Computed values

skutterudite cobalt triarsenide by r2SCAN+D3 -> mean atomic volume 17 Å^3/atom [measured: volume 17.26 Å³/atom (diffraction)]
rhombohedral Ir<sub>3</sub>ZnBa<sub>4</sub>O<sub>12</sub> (R-3m) by r2SCAN -> logarithmic volume derivative of the magnetic moment 1.42, bulk modulus (K) 110 GPa
orthorhombic CoCa<sub>2</sub>F<sub>7</sub> (Pnma) by HSE06 -> calculated E<sub>g</sub>^dir 4.38 eV
tetragonal Ga<sub>4</sub>Ni<sub>5</sub>Mn (P4/mmm), at 5 GPa by AM05 -> DOS within ~0.2 eV of E<sub>F</sub> 0.524 states/eV per atom, near-E<sub>F</sub> spin polarization -10.61 %, largest atomic spin magnetic moment 3.423 μ_B
Sr3Zn2Al3 (Cmcm) by r2SCAN -> imaginary dielectric function ε<sub>2</sub> (interband only) at 0.5 eV 42, imaginary dielectric function ε<sub>2</sub> (interband only) at 0.75 eV 36, imaginary dielectric function ε<sub>2</sub> (interband only) at 1 eV 26, imaginary dielectric function ε<sub>2</sub> (interband only) at 1.25 eV 23, imaginary dielectric function ε<sub>2</sub> (interband only) at 1.5 eV 20, imaginary dielectric function ε<sub>2</sub> (interband only) at 2 eV 17
tetragonal In<sub>3</sub>Zr (I4/mmm) by r2SCAN -> Bader partial charge averaged over Zr sites 1.15 e, Bader partial charge averaged over In sites -0.38 e
interface between a-Ba<sub>2</sub>La<sub>2</sub>O<sub>5</sub> and 4H-SiC by r2SCAN with hybrid band edges (remark: a learned potential made the glass) -> valence-band edge of the semiconductor above that of the insulator 1.438 eV
rhombohedral Pa<sub>2</sub>O<sub>4</sub>S (R-3m) by r2SCAN -> protactinium 6d occupation number per atom 1.7, Pa 6d-band center vs. VBM (occupied states) -4.70 eV, protactinium 5f occupation number per atom 1.4, Pa 5f-band center vs. VBM (occupied states) -3.17 eV, oxygen 2p occupation number per atom 4.5, O 2p-band center vs. VBM (occupied states) -3.81 eV
triclinic C<sub>10</sub>H<sub>4</sub>Cl<sub>5</sub>NO<sub>2</sub>S (P-1) by HSE06 -> calculated energy gap 3.1 eV
ZrH–GaN(0001) interface by r2SCAN with HSE06 band edges (remark: this method failed its lab check) -> n-SBH -0.40 eV, p-SBH 3.56 eV
HfGa2Al8 (Immm) by r2SCAN -> hafnium 5d occupation number per atom 3.6, mean energy of the filled hafnium 5d states measured from the Fermi level -2.32 eV, gallium 4s occupation number per atom 1.1, mean energy of the filled gallium 4s states measured from the Fermi level -5.97 eV, gallium 4p occupation number per atom 2.0, mean energy of the filled gallium 4p states measured from the Fermi level -3.80 eV
orthorhombic Ni<sub>2</sub>CuTe<sub>2</sub> (Pmm2) by r2SCAN+rVV10 -> net spin moment 0.0 μ_B/atom